Computed values

[DFT (PBE)] orthorhombic Cs₂HfTe₃ (space group Cmcm, No. 63): average volume per atom = 44 Å³ per atom
[HSE06 hybrid DFT] tetragonal Ba₂ZnF₆ (space group I4/mmm, No. 139): calculated smallest valence-to-conduction band separation at the same k-point = 8.16 eV
[DFT (PBEsol)] AlGa3P4 on SiGe at −2% strain, cation first: magnitude of the barrier strain = 0.0476 %
[PET-OMAD-S (machine-learned potential)] L21 TiNi₂Ga: VRH shear modulus G = 50.27 GPa, VRH Young's modulus = 137.2 GPa, single-crystal elastic constant C11 = 194.4 GPa, single-crystal elastic constant C12 = 156.9 GPa, single-crystal elastic constant C44 = 94.89 GPa, Hill-averaged Poisson ratio = 0.365
[DFT (PBEsol)] monoclinic Na (space group C2/m, No. 12): density = 1.074 g/cm3, interaxial angle β in the conventional cell = 101.4 degrees [experimental value: Na (cubic, Im-3m): density 0.971 g/cm³ (298 K)]
[r2SCAN meta-GGA] tetragonal Na₆Li₂Hg (space group P4/nmm, No. 129): density = 2.15 g/cm3, E_compound − E_competing phases = 19 meV atom⁻¹, cohesive energy E_c = 1.21 eV atom⁻¹, total DOS at the Fermi energy = 0.41 per eV per atom
[DFT (PBE)] ilmenite-type LiNbO3 (space group R-3), neutral Nb vacancy, 40-atom cell: net spin magnetisation per cell = 5 μB, highest spin moment of any atom = 0.809 μB
[r²SCAN+U] LiMnFeF6 (space group R3): calculated VBM–CBM gap = 2.0 eV
[r²SCAN+U] tetragonal Li₂CuFeO₄ (space group I-4m2, No. 119): maximum on-site magnetic moment = 3.93 μB, μ_0M = 0.00 T, energy change from FM to the most stable non-FM ordering = -153 meV per magnetic atom
[DFT (PBEsol)] trigonal GaSi₂N₂ (space group P-3m1, No. 164): average volume per atom = 14 Å³ per atom
[SCAN] Li3Sb (space group Fm-3m): calculated E_g^dir = 2.741 eV [experimental value: Li3Sb (Fm-3m): smallest direct gap 3.1 eV (film, optical)]
[PBE0@PBE] cubic antiperovskite Ca₃NSb, -2% biaxial strain in the (111) plane: calculated VBM–CBM gap = 1.9 eV
[r²SCAN+rVV10] orthorhombic Li₄CuCl₅ (space group Cmmm, No. 65): density = 2.73 g/cm3, cohesive energy E_c = 3.51 eV atom⁻¹
[r2SCAN meta-GGA] trigonal BaSi₈ (space group P-3m1, No. 164): calculated VBM–CBM gap = 0.0 eV
[r2SCAN meta-GGA] monoclinic Li₅O₂(OH) (space group Cm, No. 8): E_form = -1.8 eV atom⁻¹
[DFT (PBE)] rhombohedral ScMgNi₄ (space group R-3m, No. 166): E_form = -0.4 eV atom⁻¹
[r2SCAN meta-GGA] cubic LiBeSb (space group F-43m, No. 216): electron density-of-states effective mass = 1.72 m0, m*_e along the lightest axis = 0.42 m0, effective electron mass m_n* in the direction of largest mass = 0.42 m0, interband spacing to the next-higher band at the electron band edge = 0.63 eV, m*_DOS,h = 1.34 m0, lowest hole effective mass in any crystal direction = 0.24 m0
[at 0 K, r²SCAN] orthorhombic AgTcO₄ (space group Pmn2₁, No. 31): max. clamped EO coefficient r_ij = 5.41 pm/V, n³r^S in the optimum orientation = 52.8 pm/V, max. n³r^S/ε (ε parallel to the field) = 8.37 pm/V
[PET-MAD-S 1.6+D3(BJ) (machine-learned potential)] rhombohedral Al₇P₃Sb₄ (space group R3m, No. 160): single-crystal elastic constant C44 = 30.62 GPa, Hill-averaged Poisson ratio = 0.275, H_V (empirical estimate) = 5.022 GPa, longitudinal sound speed in the polycrystalline material = 5.425 km/s, transverse sound velocity v_t of the polycrystalline aggregate = 3.023 km/s, θ_D from the mean sound velocity = 342.5 K
[PW91] C15 LaIr₂ (remark: doubtful): average DOS within approximately ±0.2 eV of the Fermi level = 0.511 states/eV per atom
[PET-OMAD-S (machine-learned potential)] L21 NbRu₂Al, at 12 GPa (remark: without LO-TO splitting): ω_max(Γ) = 332 cm-1
[r2SCAN meta-GGA] HfTiS4 (space group Pc), Cl substituting for S (site 4 of 4), 1 in 16: calculated max. energy gap near E_F = 0.471 eV, calculated energy of the lowest unoccupied state relative to the highest occupied state = 0.089 eV
[r²SCAN, of the electrons alone, at long wavelengths] rhombohedral InSnBr₃ (space group R3c, No. 161): Δn = 0.006, n = 2.290
[r2SCAN meta-GGA] Ag3PO4 (space group P-43n): density = 6.38 g/cm3, cohesive energy E_c = 4.14 eV atom⁻¹ [experimental value: density 6.37 g/cm³ (cubic, 298 K)]